Simulation summary

r²SCAN+rVV10 gives C6H6Cl2FeN2S2 (C2/c, no. 15) a largest spin moment within a sphere of 3.44 μB. r²SCAN gives HfCoIn (Cmcm, no. 63) a largest spin moment within a sphere of 0.91 μB. r²SCAN gives Ti6CuZn (P4/mmm, no. 123) a largest spin moment within a sphere of 0.60 μB. r²SCAN predicts that Y5Zr (Cm, no. 8) has a largest spin moment within a sphere of 0.35 μB. r²SCAN+U predicts that MgNi2O4 (P-1, no. 2) has a largest spin moment within a sphere of 1.64 μB. r²SCAN+U predicts that Cu3TiF8 (P1, no. 1) has a largest spin moment within a sphere of 0.71 μB. r²SCAN gives Mg3NiPt12 (P4/mmm, no. 123) a largest spin moment within a sphere of 0.96 μB. r²SCAN predicts that AgMgPt2O6 (Cmmm, no. 65) has a largest spin moment within a sphere of 0.38 μB. r²SCAN+U gives MnHP2O7 (P21/c) a largest spin moment within a sphere of 3.32 μB and a best other order less best altermagnet of -2.8 meV per magnetic atom. r²SCAN+U predicts that ZnNi4O8 (R-3m, no. 166) has a largest spin moment within a sphere of 1.68 μB. r²SCAN+U predicts that BaCoO2 (P3_121, no. 152) has a largest spin moment within a sphere of 2.38 μB. r²SCAN predicts that Ba4Ru3NbO12 (R-3m, no. 166) has a largest spin moment within a sphere of 0.86 μB. r²SCAN gives CsOs(PO4)2 (P-3, no. 147) a largest spin moment within a sphere of 1.33 μB. Measurements on Sr3Ir2O7 (bilayer Ruddlesden-Popper, Ccce) find an ordered moment of 0.35 μB (single crystal, for Ir, single-crystal neutron diffraction). r²SCAN predicts that Ruddlesden–Popper Sr3Ir2O7 (I4/mmm, no. 139) has a largest spin moment within a sphere of 0.43 μB. r²SCAN gives Y2FeAlC (P4/mmm, no. 123) a largest spin moment within a sphere of 2.04 μB. r²SCAN+U+rVV10 gives Cd3MnI8 (R-3m, no. 166) a largest spin moment within a sphere of 4.64 μB. r²SCAN gives Cr5Rh6Ga (Immm, no. 71) a largest spin moment within a sphere of 2.90 μB. r²SCAN+U gives Tl3PbNi2F9 (P-3m1, no. 164) a largest spin moment within a sphere of 1.73 μB. r²SCAN predicts that MoCr5Rh6 (P2/m, no. 10) has a largest spin moment within a sphere of 2.95 μB. r²SCAN+U predicts that ZnMo2O4 (P-1, no. 2) has a largest spin moment within a sphere of 1.69 μB. r²SCAN gives Y3Fe2Ni7 (R-3m, no. 166) a largest spin moment within a sphere of 2.91 μB. r²SCAN gives Cu2CrSiS4 (I-42m) a largest spin moment within a sphere of 3.37 μB.